First-principles data

We ran HSE06+D3(BJ) on W2S (P4/nmm) (remark: without LO-TO splitting) and found that its highest zone-center phonon is 325 cm⁻¹. When SnCa₂SrO (P4/mmm, tetragonal) is calculated with r²SCAN (remark: without LO-TO splitting), the highest zone-center phonon is 324 cm⁻¹. We ran rVV10 on Mn2MoS2Se4 (P3m1) (remark: without LO-TO splitting) and found that its highest zone-center phonon is 433 cm⁻¹. We ran SevenNet-0 (machine-learned potential) on Si2SnGe (Cc) (+2% uniaxial strain along [001]) (remark: without LO-TO splitting) and found that its highest zone-center phonon is 421 cm⁻¹. When C₂₄H₂₀BNa (I4̄2m, tetragonal) is calculated with r2SCAN+rVV10 (remark: has imaginary modes; without LO-TO splitting), the highest zone-center phonon is 3196 cm⁻¹. When In2Al5As4Sb3 (R3m) is calculated with GGA-PBEsol (remark: without LO-TO splitting), the highest zone-center phonon is 361 cm⁻¹. Experimentally, BiSeBr (Pnma) has a highest zone-centre phonon of 180 cm⁻¹ (film, Raman). When BiSeBr (P6₃mc, hexagonal) (+1.5% biaxial strain in the (0001) plane) is calculated with LDA (remark: without LO-TO splitting), the highest zone-center phonon is 188 cm⁻¹. We ran HSE on Pb₂Ge₃C (Imm2, orthorhombic) (on the lattice of Sn2Ge3C) (remark: without LO-TO splitting) and found that its highest zone-center phonon is 659 cm⁻¹. We ran MACE-MPA-0 (machine-learned potential) on TaCrSrBaO₆ (F4̄3m, cubic) (at 2 GPa) (remark: not the ground state; without LO-TO splitting) and found that its highest zone-center phonon is 802 cm⁻¹. We ran GGA-PBEsol on ordered Zn₀.₆Mg₀.₄S₀.₂Te₀.₈ (R3m, rhombohedral) (on the lattice of Cd3Mg2STe4) (remark: without LO-TO splitting) and found that its highest zone-center phonon is 316 cm⁻¹. When FeLaF₆ (Fm3̄m, cubic) (+0.8% biaxial strain in the (110) plane) is calculated with PET-OMat-S (machine-learned potential) (remark: without LO-TO splitting), the highest zone-center phonon is 580 cm⁻¹. When YScAlN3 (P3m1) (-1% uniaxial strain along [0001]) is calculated with GGA-PBEsol (remark: without LO-TO splitting), the highest zone-center phonon is 663 cm⁻¹. We ran MACE-MPA-0 (machine-learned potential) on Bi₂PtPdSr₂ (Pc, monoclinic) (remark: without LO-TO splitting) and found that its highest zone-center phonon is 147 cm⁻¹. When alpha-ZrS₂O₈ is calculated with r²SCAN (remark: without LO-TO splitting), the highest zone-center phonon is 1357 cm⁻¹. When NiSc₂Sb (Amm2, orthorhombic) is calculated with HSE (remark: without LO-TO splitting), the highest zone-center phonon is 246 cm⁻¹. We ran r²SCAN on ordered Hg₀.₂₅Zn₀.₇₅S (P4̄3m, cubic) (remark: without LO-TO splitting) and found that its highest zone-center phonon is 318 cm⁻¹. We ran SevenNet-0+D3(BJ) (machine-learned potential) on Th₃S₃H₃IBr₂ (Cm, monoclinic) (remark: doubtful: it relaxed to a cell whose proportions differ from the given one's by over 8%; without LO-TO splitting) and found that its highest zone-center phonon is 1182 cm⁻¹. We ran HSE on LaCaNaH₆ (P3, trigonal) (remark: without LO-TO splitting) and found that its highest zone-center phonon is 1141 cm⁻¹. We ran r²SCAN on SnCa (Cmcm, orthorhombic) (remark: without LO-TO splitting) and found that its highest zone-center phonon is 181 cm⁻¹. Measurements on unstrained MgSiO3 (R-3) find a highest zone-centre phonon of 802 cm⁻¹ (powder, 293 K, Raman spectroscopy). When high-pressure clinoenstatite (MgSiO₃) (C2/c, monoclinic) (-2.25% biaxial strain in the (001) plane) is calculated with GGA-PBEsol (remark: without LO-TO splitting), the highest zone-center phonon is 1067 cm⁻¹. We ran HSE on Pb₅SrTe₆ (C2/m, monoclinic) (at 1.5 GPa) (remark: without LO-TO splitting) and found that its highest zone-center phonon is 131 cm⁻¹. When SnMgTe₂ (R3̄m, rhombohedral) (at 2 GPa) is calculated with SevenNet-0 (machine-learned potential) (remark: without LO-TO splitting), the highest zone-center phonon is 242 cm⁻¹. When PbSr₃O₄ (Amm2, orthorhombic) (+4.5% biaxial strain in the (100) plane, other dimensions held) is calculated with GGA-PBEsol (remark: without LO-TO splitting), the highest zone-center phonon is 277 cm⁻¹. We ran r²SCAN on AgGaI4 (I-4) (at 3 GPa) (remark: without LO-TO splitting) and found that its highest zone-center phonon is 226 cm⁻¹. We ran r²SCAN on BiAl₂SbTe₄ (P2/m, monoclinic) (at 3 GPa) (remark: without LO-TO splitting) and found that its highest zone-center phonon is 264 cm⁻¹. When RhAgF₄ (P2₁/c, monoclinic) is calculated with r²SCAN (remark: without LO-TO splitting), the highest zone-center phonon is 541 cm⁻¹. When NbFeP (F-43m) is calculated with r²SCAN (remark: without LO-TO splitting), the highest zone-center phonon is 319 cm⁻¹. When L12 Al₃Ti (+1% uniaxial strain along [110], other dimensions held) is calculated with HSE12s (remark: without LO-TO splitting), the highest zone-center phonon is 353 cm⁻¹. When Co₂AgTa (P4/mmm, tetragonal) is calculated with PET-OMat-S (machine-learned potential) (remark: without LO-TO splitting), the highest zone-center phonon is 237 cm⁻¹. When Ge7C (Cm) is calculated with r²SCAN (remark: without LO-TO splitting), the highest zone-center phonon is 549 cm⁻¹. When ordered Cd₀.₅Zn₀.₅Se₀.₅Te₀.₅ (I2₁2₁2₁, orthorhombic) (at 4 GPa) is calculated with r²SCAN (remark: without LO-TO splitting), the highest zone-center phonon is 224 cm⁻¹. When Al₄As₃Bi (P4̄3m, cubic) (on the lattice of Ga4As3Bi) is calculated with HSE (remark: without LO-TO splitting), the highest zone-center phonon is 387 cm⁻¹.